r2SCAN meta-GGA predicts that NaBi3O2(PO4)2 (space group P1) has an energy above hull of 0.0 meV/atom, a cohesive energy of 4.68 eV/atom, a density of 6.42 g/cm³ and a formation energy with spin-orbit coupling of -1.893 eV/atom. r2SCAN meta-GGA predicts that soddyite (U2SiO8·2H2O) has an energy above hull of 4 meV/atom, a cohesive energy of 5.56 eV/atom, a density of 5.13 g/cm³ and a formation energy with spin-orbit coupling of -2.435 eV/atom. Experiment gives U2SiO8·2H2O (Fddd) a density of 5.088 g/cm³ (soddyite, from X-ray cell) and a formation enthalpy of -4045 kJ/mol for U2SiH4O10, or -2.466 eV per atom (at 298 K, by oxide melt solution calorimetry). r2SCAN meta-GGA gives Cs3(B12H12)Br (space group R-3m) an energy above hull of 0.0 meV/atom, a cohesive energy of 4.32 eV/atom and a density of 2.74 g/cm³. r2SCAN+rVV10 gives Ba3SiO (space group C2/m) an energy above hull of 116 meV/atom, a cohesive energy of 4.20 eV/atom and a density of 4.21 g/cm³. r2SCAN meta-GGA predicts that Li2CuP2O7 (lithium copper pyrophosphate) (space group C2/c) has an energy above hull of 0.0 meV/atom, a cohesive energy of 5.04 eV/atom and a density of 2.85 g/cm³. r2SCAN+U gives Ti(SO3)2 (titanium(IV) sulfite) (space group P2_1/c) an energy above hull of 62 meV/atom and a density of 2.90 g/cm³. r2SCAN+U gives Sr2MnWO6 (space group C2/m) an energy above hull of 0.0 meV/atom and a density of 6.53 g/cm³. When Sr2MnWO6 (cubic, (NH4)3FeF6 type, Fm-3m) is measured, the density is 6.59 g/cm³ (calculated from lattice constant). r2SCAN+U predicts that Fe2Ti3Sb(PO4)6 (space group P1) has an energy above hull of 53 meV/atom, a density of 3.51 g/cm³ and a formation energy with spin-orbit coupling of -2.518 eV/atom. r2SCAN+U predicts that CsLiPuBr6 (space group P-31c) has an energy above hull of 33 meV/atom and a density of 3.97 g/cm³. r2SCAN+rVV10 gives K3TaSe2S2 (space group Fmm2) an energy above hull of 8 meV/atom, a cohesive energy of 4.22 eV/atom, a density of 3.59 g/cm³ and a formation energy with spin-orbit coupling of -1.386 eV/atom. r2SCAN+U gives Rb3CeF6 (space group P2_1/c) an energy above hull of 25 meV/atom and a density of 3.85 g/cm³. r2SCAN meta-GGA predicts that LiSi2N3 (space group Cmc2_1) has an energy above hull of 0.0 meV/atom, a cohesive energy of 5.54 eV/atom and a density of 3.00 g/cm³. r2SCAN meta-GGA gives AuGeP (space group C2) an energy above hull of 35 meV/atom, a cohesive energy of 3.71 eV/atom, a density of 8.32 g/cm³ and a formation energy with spin-orbit coupling of -0.164 eV/atom. r2SCAN meta-GGA predicts that 2H-AgInO2 (space group P63/mmc) has an energy above hull of 0.0 meV/atom, a cohesive energy of 3.98 eV/atom and a density of 7.17 g/cm³. r2SCAN+rVV10 predicts that Sr12Bi5P2 (space group C2/m) has an energy above hull of 117 meV/atom, a cohesive energy of 3.29 eV/atom, a density of 4.46 g/cm³ and a formation energy with spin-orbit coupling of -1.003 eV/atom. r2SCAN meta-GGA predicts that MgGaF5 (space group C222_1) has an energy above hull of 17 meV/atom, a cohesive energy of 4.56 eV/atom and a density of 4.09 g/cm³. r2SCAN+rVV10 gives KCuI2Br6 (space group P-1) an energy above hull of 79 meV/atom, a cohesive energy of 2.17 eV/atom, a density of 4.07 g/cm³ and a formation energy with spin-orbit coupling of -0.492 eV/atom. r2SCAN meta-GGA gives BaCd(SeO3)2 (space group Pnma) an energy above hull of 4 meV/atom, a cohesive energy of 4.11 eV/atom and a density of 5.16 g/cm³. r2SCAN meta-GGA gives Pb6CdTeO10 (space group C222_1) an energy above hull of 1 meV/atom, a cohesive energy of 3.97 eV/atom, a density of 8.91 g/cm³ and a formation energy with spin-orbit coupling of -1.179 eV/atom. r2SCAN+rVV10 gives Ga2TeSeS (space group Cc) an energy above hull of 54 meV/atom, a cohesive energy of 3.46 eV/atom, a density of 4.86 g/cm³ and a formation energy with spin-orbit coupling of -0.588 eV/atom. r2SCAN+rVV10 predicts that K2AcPuSe4 (space group P2/m) has an energy above hull of 12 meV/atom, a cohesive energy of 4.48 eV/atom, a density of 5.61 g/cm³ and a formation energy with spin-orbit coupling of -1.942 eV/atom. r2SCAN+U+rVV10 predicts that NaCa2TiCl8 (space group P2/m) has an energy above hull of 31 meV/atom and a density of 2.37 g/cm³. r2SCAN meta-GGA gives MgZnSi2O6 (space group C2/c) an energy above hull of 5 meV/atom, a cohesive energy of 5.73 eV/atom and a density of 3.69 g/cm³. r2SCAN meta-GGA predicts that Rb2AsOF5 (space group I4mm) has an energy above hull of 0.0 meV/atom, a cohesive energy of 3.84 eV/atom and a density of 3.78 g/cm³. r2SCAN+rVV10 gives C9H12N6O5 (space group P-1) an energy above hull of 204 meV/atom, a cohesive energy of 4.76 eV/atom and a density of 1.72 g/cm³. r2SCAN+rVV10 gives Cs6SI2Br2 (space group C2/m) an energy above hull of 82 meV/atom, a cohesive energy of 2.91 eV/atom, a density of 3.39 g/cm³ and a formation energy with spin-orbit coupling of -1.666 eV/atom. r2SCAN meta-GGA predicts that CsPdF3 (space group Pm-3m) has an energy above hull of 0.0 meV/atom, a cohesive energy of 3.63 eV/atom and a density of 5.90 g/cm³. r2SCAN meta-GGA predicts that RbHgPdF6 (space group C2) has an energy above hull of 71 meV/atom, a cohesive energy of 3.05 eV/atom, a density of 4.86 g/cm³ and a formation energy with spin-orbit coupling of -1.868 eV/atom. r2SCAN+U gives K2Co(H2P2O7)2·2H2O (space group P-1) an energy above hull of 0.0 meV/atom and a density of 2.44 g/cm³. r2SCAN+rVV10 gives CaCuSbTe3 (space group P2_1/m) an energy above hull of 82 meV/atom, a cohesive energy of 3.41 eV/atom, a density of 5.81 g/cm³ and a formation energy with spin-orbit coupling of -0.619 eV/atom. r2SCAN meta-GGA predicts that Na2BeGeS4 (space group I-4) has an energy above hull of 18 meV/atom, a cohesive energy of 3.74 eV/atom and a density of 2.56 g/cm³. r2SCAN meta-GGA gives SrTiF6 (strontium hexafluorotitanate) (space group R-3m) an energy above hull of 0.0 meV/atom, a cohesive energy of 5.40 eV/atom and a density of 4.01 g/cm³.